Q: What does r2SCAN meta-GGA give for ScGe₃S₆H₃ (space group R3m) (remark: doubtful)?
A: The hole effective mass m_h* harmonically averaged over directions is 1.853 m₀.

Task: estimate the r²SCAN+rVV10 shifted to the HSE06 gap result for K₃Nd₂AcTe₆ (space group C2/m).
Answer: refractive index at 589 nm normal to the ab plane 2.56, index of refraction along b at a wavelength of 589 nm 2.83 and refractive index along the a axis at 589 nm 2.83

Q: What does AM05 give for RbKSe (space group P4/nmm)?
A: The conduction-band effective mass is 0.28 m₀.

Task: estimate the r2SCAN meta-GGA result for Mg2Pd3Sn (space group R-3m).
Answer: D(E_F) 0.20 per eV per atom

Task: estimate the r²SCAN+rVV10 result for Ca₂Sc₂Bi₂P (space group I4/mmm).
Answer: ħω_p (intraband, unscreened) 2.29 eV, lowest principal unscreened plasma frequency 0.90 eV, energy of the lowest plasmon mode 13.52 eV, percentage of solar radiation absorbed by an opaque slab 61 %, T_vis of a 10 nm film 37 % and width of the hyperbolic region 0.20 eV

Task: estimate the r²SCAN+U result for Na₂PbNpBr₈ (space group P2/m).
Answer: enthalpy of formation -1.52 eV atom⁻¹

Task: estimate the DD-RSH-CAM result for a vacant Se site in antifluorite sodium selenide (space group Fm3̄m) (remark: further charges may be stable).
Answer: trap level E_t − E_v (+2/+1) 2.18 eV, trap depth E_c − E_t (+2/+1) 2.12 eV, trap level E_t − E_v (+1/0) 3.11 eV and trap depth E_c − E_t (+1/0) 1.18 eV

Task: estimate the r2SCAN meta-GGA result for alpha-ZrSi (space group Pnma) (partner: Al(001)).
Answer: work of adhesion W_ad on Al(001) (r2SCAN) 1.90 J/m2

Q: What does r2SCAN meta-GGA give for Zr₂AlN MAX phase?
A: The r2SCAN resistivity of a square wire of width 8 nm at 300 K, including any spin-orbit correction is 37.7 μΩ cm, the electron momentum relaxation time at 300 K (Drude model) is 11.9 fs, the phonon-limited resistivity at 77 K from the Ziman formula (r2SCAN, including any spin-orbit correction) is 2.69 μΩ cm, the plasma energy ħω_p (r2SCAN) is 4.08 eV, the r2SCAN phonon-limited temperature coefficient of resistivity α at 300 K with any correction for spin-orbit coupling is 0.401 % per K and the resistivity anisotropy ρ_max/ρ_min (r2SCAN, with any spin-orbit correction) is 1.34.

Task: estimate the r2SCAN meta-GGA result for Cu₃SiS₄ (space group I4̄2m).
Answer: orbital-resolved DOS at E_F for Cu 3d (eV⁻¹ per Cu atom) 1.02, orbital-resolved DOS at E_F for Si 3p (eV⁻¹ per Si atom) 0.053 and orbital-resolved DOS at E_F for S 3p (eV⁻¹ per S atom) 0.82

Q: What does r2SCAN meta-GGA give for MnRhPtGa (space group Pmmm)?
A: The Bader volume averaged over Mn sites is 9.9 Å^3, the Bader volume averaged over Rh sites is 16.6 Å^3, the Bader volume averaged over Pt sites is 19.1 Å^3 and the Bader volume averaged over Ga sites is 11.3 Å^3.

Task: estimate the PET-OMat-S (machine-learned potential) result for K₂ThGeSeS₃ (space group Pm) (remark: without LO-TO splitting).
Answer: highest optical phonon frequency at Γ 279 cm⁻¹

Task: estimate the r2SCAN meta-GGA result for SrSnSi₃O₉ (space group P6̄c2) (at 300 K).
Answer: wavenumber below which vibrational modes carry 50% of the heat current 56 cm⁻¹ and wavenumber below which vibrational modes carry 90% of the heat current 273 cm⁻¹

Q: What does r2SCAN meta-GGA give for ZrPdPtAl (space group F4̄3m)?
A: The orbital-resolved DOS at E_F for Zr 4d (eV⁻¹ per Zr atom) is 0.89, the orbital-resolved DOS at E_F for Pd 4d (eV⁻¹ per Pd atom) is 0.38, the orbital-resolved DOS at E_F for Pt 5d (eV⁻¹ per Pt atom) is 0.35 and the orbital-resolved DOS at E_F for Al 3p (eV⁻¹ per Al atom) is 0.42.

Task: estimate the DFT-LDA result for the (010) Ge₃Se₂Te surface (space group P2₁/m) (6.1 Å film).
Answer: valence band maximum below the vacuum level 4.83 eV

Task: estimate the r2SCAN meta-GGA result for antipovite (Cu₅O₂(PO₄)₂).
Answer: dE_g/dP 2.8 meV/GPa, calculated dE_g/d ln V -0.16 eV, d(log moment)/d(log volume) 0.05 and bulk modulus B 57.0 GPa

Task: estimate the GGA-PBEsol result for CdGa4P4Se (space group R3m) (+0.5% uniaxial strain along [0001]).
Answer: calculated lowest direct band-gap energy E_dir 1.161 eV

Q: What does r2SCAN meta-GGA give for the (010) La₅Ge₂C₂ surface (space group Pbam) (top layer La, then Ge)?
A: The workfunction is 2.18 eV.

Task: estimate the TM result for Tl₂BiO₅ (space group C2/c).
Answer: calculated band gap E_g 0.00 eV

Q: What does HSE06 + spin-orbit coupling give for AgRhS₂ (space group R3̄m)?
A: The undoped electrical conductivity over relaxation time along the a axis at 900 K is 0.0011 ×10¹⁸ per Ω m s and the undoped electrical conductivity over relaxation time along the c axis at 900 K is 0.0013 ×10¹⁸ per Ω m s.

Q: What does r²SCAN+rVV10 give for KSbCl₆ (space group C2/c)?
A: The mean net atomic charge of K from Bader analysis is 0.87 e, the mean net atomic charge of Sb from Bader analysis is 2.36 e and the mean net atomic charge of Cl from Bader analysis is -0.54 e.

Q: What does GGA-PBEsol give for AgCuTl₂S₄ (space group I4̄) (remark: metallic, and in good metals electrons carry most of the heat; the lattice part leaves out scattering by electrons, so may be too high)?
A: The lowest q = 0 optical phonon frequency ν_opt (minus sign if imaginary) is 45.57 cm⁻¹, the isotropic average of the lattice thermal conductivity tensor at 300 K is 3.307 W m⁻¹ K⁻¹, the lattice thermal conductivity perpendicular to the c axis at 300 K is 3.365 W m⁻¹ K⁻¹, the c-axis component of the lattice thermal conductivity tensor at 300 K is 3.191 W m⁻¹ K⁻¹ and the Tr(κ_L)/3 at 300 K with zero isotopic mass variance is 3.316 W m⁻¹ K⁻¹.

Task: estimate the the RPA on formation and cohesion (on r²SCAN's orbitals) result for CaPtAl₆ (space group P4/mmm).
Answer: RPA cohesive energy 3.81 eV atom⁻¹ and ACFDT-RPA formation energy -0.503 eV atom⁻¹

Task: estimate the SOGGA result for Mo2RuPtSi2 (space group P21/c) (2 + 2 superlattice) (remark: doubtful: it includes the strain energy of another functional's geometry).
Answer: enthalpy of formation -0.54 eV atom⁻¹

Task: estimate the r2SCAN meta-GGA result for CoInCrS3 (space group P21/m).
Answer: calculated band gap E_g 0.00 eV

Q: What does r²SCAN+rVV10 give for a hexagonal LaZn₅(112̄1)/cubic ZrN(100) stack?
A: The ideal work of separation (W_sep) is 1.59 J/m2, the minimum interfacial distance is 2.11 Å and the Φ(LaZn₅) − Φ(ZrN) is 1.73 eV.

Q: What does r2SCAN meta-GGA give for the (010) surface of Cu2CdGeSe2S2 (space group Fmm2) (ending in half a plane of Cu over Se)?
A: The Cu surface-atom displacement along the outward normal, referenced to the slab center is -0.76 Å.

Task: estimate the r²SCAN+rVV10 result for PbSnTe₂ (space group R3m).
Answer: elastic compliance sum S11 + S12 at 0 K 15.9 1/TPa, 0 K compliance matrix element S13 -7.25 1/TPa and 0 K compliance matrix element S33 32.4 1/TPa

Q: What does r2SCAN meta-GGA give for BiAlO3 (space group R-3c)?
A: The per-atom electron population of the occupied O(2p) states is 5.1 and the VBM-referenced center of mass of the occupied O 2p partial DOS is -2.87 eV.

Q: What does r2SCAN meta-GGA give for 27H-silicon carbide (+0.5% biaxial strain in the (0001) plane)?
A: The V/N is 10.4 Å³/atom.
Measurements on unstrained SiC (R3m) find a volume of 10.33 Å³/atom (diffraction).

Task: estimate the r2SCAN meta-GGA result for Zn₄P₆N₁₂Se (space group I4̄3m).
Answer: maximum phonon frequency 1160 cm⁻¹, highest long-wavelength LO phonon frequency ω_LO 1147 cm⁻¹, mean phonon frequency 544 cm⁻¹, Debye temperature from the mean phonon frequency 1044 K, width of the widest forbidden frequency range between phonon bands 40 cm⁻¹ and zero-point vibrational energy (ZPVE) 101.2 meV/atom

Q: What does HSE06 hybrid DFT give for Sr₃Fe₂TeO₉ (space group P3̄m1)?
A: The birefringence at 193 nm from the HSE06 band structure is 0.162 and the HSE06 refractive index at 193 nm is 1.51.